Calculated properties

| Compound | Symmetry | Case | Theory | Remark | Result | measured |
|---|---|---|---|---|---|---|
| MgZrPtAg | F4̄3m | - | DFT (r2SCAN) | - | ΔEf -0.61 eV atom⁻¹ | - |
| C₁₂H₃₆Cl₃CrO₆S₆ | R3̄ | - | r2SCAN+rVV10 | - | Cr 3d orbital occupancy per atom 4.1; barycentre of the filled part of the Cr 3d band referenced to the valence band edge Ev -1.91 eV; H 1s orbital occupancy per atom 0.6; barycentre of the filled part of the H 1s band referenced to the valence band edge Ev -5.43 eV; C 2p orbital occupancy per atom 3.4; barycentre of the filled part of the C 2p band referenced to the valence band edge Ev -5.32 eV | - |
| PtSe₂ monolayer contacted by Ga(010) | - | - | r2SCAN+rVV10 | - | unrelaxed separation energy per unit area 0.878 J m⁻²; interface distance d 2.378 Å; contact work function 4.865 eV; sheet-induced vacuum level shift -0.020 eV | - |
| γ′-Ni₃Al | - | - | DFT (r2SCAN) | - | near-Fermi-level density of states (DOS, window half-width ≈ 0.4 eV) 0.623 states/eV per atom; degree of spin polarisation around EF -50.69 %; maximum local spin moment 0.326 μB | ordered moment 0.075 μB (cubic Cu3Au type (L1_2), for Ni, magnetisation) |
| Ac₂NpO₆ | Pnnm | - | DFT (r2SCAN) | - | density of states effective mass for electrons 8.1 mₑ; effective density of states in the conduction band at room temperature 5.8e+20 per cm³; ΔE to next CB (same spin) 0.00 eV; spin splitting between the conduction band edges 0.07 eV; DOS effective mass m*_DOS (holes) 24 mₑ; effective DOS Nv (T = 300 K) 3e+21 per cm³ | - |
| C₆H₁₀O | P2₁2₁2₁ | - | r2SCAN+rVV10 shifted to the HSE06 gap | - | direct absorption edge (α = 1 μm⁻¹) 5.53 eV; calculated offset of the absorption onset above the band gap 0.13 eV; direct absorption edge (α = 10 μm⁻¹) 7.60 eV; direct absorption coefficient at 589 nm 0.00 per μm; ideal solar cell efficiency η (thickness L = 0.5 μm, direct absorption) 0.0 % | - |
| MoVS₃Se | - | I substituting for S (I_S) (site 2 of 3) in a sheet, x_I = 8.33% | MGGAC | - | near-Fermi-level density of states (DOS, window half-width ≈ 0.4 eV) 0.433 states/eV per atom | - |
| Cd₂CrAl₃O₈ | R3̄m | cell parameters taken from Zn₂CrAl₃O₈ | DFT (PBEsol) | - | electron effective mass 0.36 mₑ | - |
| IrPt₄Ag₃ | P3m1 | (0001) biaxial strain, ε = +1% | DFT (PBEsol) | - | cell volume per atom 15.6 A^3/atom | - |
| cubic Si(100) covered by orthorhombic PbBr₂(001) | - | - | r2SCAN+rVV10 with HSE06 band edges | - | valence band offset Ev(PbBr₂) − Ev(Si) -2.20 eV; conduction band offset Ec(PbBr₂) − Ec(Si) 0.202 eV | - |
| Rb2NpBr6 | P4/mnc | - | r2SCAN+U | - | distance to the convex hull 0.0 meV per atom; density 4.39 g/cm3 | - |
| CrNiRuAl | F4̄3m | - | r2SCAN + SOC | - | orbital magnetic moment of chromium with spins along the a axis -0.012 μB; orbital magnetic moment of nickel with spins along the a axis 0.028 μB; orbital magnetic moment of ruthenium with spins along the a axis 0.022 μB | - |
| La₅Ir₃ | R3̄m | - | DFT (r2SCAN) | - | cell volume per atom 30.8 A^3/atom | - |
| C12H9GdN2O8 | Cc | - | r2SCAN+rVV10 | - | in-plane hole mass 4.2 mₑ; DOS effective mass m*_DOS (holes) 6.7 mₑ; effective DOS Nv (T = 300 K) 4.4e+20 per cm³; energy offset ΔE to the next same-spin valence band 0.06 eV; energy distance to the opposite-spin VBM 0.00 eV | - |
| CdGa₃₀P₃₀S | R3 | - | r2SCANh | - | cell volume per atom 20.3 A^3/atom | - |
| PtAu₂Zn₃ | P4/mmm | - | DFT (r2SCAN) | - | plasma frequency 7.51 eV; rms Fermi velocity ⟨v_F²⟩^(1/2) 10.4 ×10⁵ m/s; electrical resistivity times electron MFP 10.3 ×10⁻¹⁶ Ω m²; minimum plasma energy ħω_p 7.03 eV; maximum plasma energy ħω_p 8.39 eV; product of bulk resistivity and mean free path (ρ0λ) along the optimal axis 9.39 ×10⁻¹⁶ Ω m² | - |
| Mg₅AgAu₆ | Immm | - | DFT (r2SCAN) | - | compression modulus 96 GPa | - |
| La2Y2Si2O | I4/mmm | - | DFT (r2SCAN) | - | plasma frequency 2.41 eV; rms Fermi velocity ⟨v_F²⟩^(1/2) 3.55 ×10⁵ m/s; electrical resistivity times electron MFP 32.0 ×10⁻¹⁶ Ω m²; minimum plasma energy ħω_p 1.83 eV; maximum plasma energy ħω_p 2.65 eV; product of bulk resistivity and mean free path (ρ0λ) along the optimal axis 27.5 ×10⁻¹⁶ Ω m² | - |
| melt-quenched amorphous niobium titanium lanthanum oxide (Nb₀.₅₁Ti₀.₂₇La₀.₂₂O₂.₁₄₅) | - | - | r2SCAN+rVV10 | a learned potential made the glass; this method failed its lab check; its conductivities tend to be low | Allen–Feldman thermal conductivity κAF at room temperature 0.807 W m-1 K-1; thermal diffusivity a (T = 300 K) 0.354 mm²/s | - |
| Ca₄P₂O(101) slab | I4/mmm | outermost layer half a layer of CaO, subsurface Ca | DFT (r2SCAN) | - | energy of the lowest unoccupied surface state below the CBM 0.14 eV; isotropic part of the surface stress tensor (positive for tension) 0.3 N/m | - |
| ScPtCu₂ | P4/mmm | - | DFT (r2SCAN) | - | G-modulus 37 GPa; Young's modulus (Y) 102 GPa | - |
| Ba₂Zn₄In₃Sn | P4̄m2 | - | DFT (r2SCAN) | - | Im ε_inter at ħω = 3 eV 14; Im ε_inter at ħω = 5 eV 5.1 | - |
| CaTi₃O(PO₄)₃ | P2₁/m | - | r2SCAN+U | - | calculated electronic band gap 1.23 eV | - |
| Hf₃NiN | Cmcm | - | BEEF-vdW | - | ΔEf -0.98 eV atom⁻¹ | - |
| Ti4SiAsN2 | P-6m2 | - | DFT (r2SCAN) | - | PDOS(EF) of titanium 3d orbitals per eV per atom of Ti 0.70; PDOS(EF) of silicon 3p orbitals per eV per atom of Si 0.24; PDOS(EF) of arsenic 4s orbitals per eV per atom of As 0.015; PDOS(EF) of arsenic 4p orbitals per eV per atom of As 0.11; PDOS(EF) of nitrogen 2p orbitals per eV per atom of N 0.055 | - |
| Ba₃In₂Te₆ | C2/c | - | r2SCAN+rVV10 | - | density of states effective mass for electrons 0.95 mₑ; effective density of states in the conduction band at room temperature 2.3e+19 per cm³; energy offset of the second conduction band from the first 0.11 eV; hole effective mass 1.2 mₑ; DOS effective mass m*_DOS (holes) 1.3 mₑ; effective DOS Nv (T = 300 K) 3.9e+19 per cm³ | - |
| Mn3Au11 | C2/m | - | DFT (r2SCAN) | - | density of states at the Fermi level 0.29 per eV per atom | - |
| Cu₂SnTe₂S(010) slab | Cmc2₁ | - | DFT (r2SCAN) | - | electron work function 4.93 eV | - |
| post-aragonite SrCO₃ | - | - | hybrid DFT (HSE06) | - | calculated smallest direct gap 6.719 eV | - |
| Ba3NiO4 | R-3c | Ga substituting for Ni, 1 in 4 | DFT (PBEsol) | - | calculated widest band gap in the vicinity of the Fermi level 0.604 eV; calculated energy gap between occupied and unoccupied states 0.000 eV | - |
| zircon-type GdCrO₄ | - | element: Cr | PBEsol+U+V | - | mean linear-response U 7.06 eV; mean extended Hubbard parameter V for metal–ligand pairs (linear response) 1.41 eV; d-state share of the valence band edge calculated with PBEsol+U+V 27 % | - |
| Nb₂RhSi₂ | P4/mbm | - | DFT (r2SCAN) | - | nearest-neighbour Si–Si distance 2.36 Å; shortest Rh–Si distance 2.45 Å; shortest Nb–Si distance 2.57 Å | - |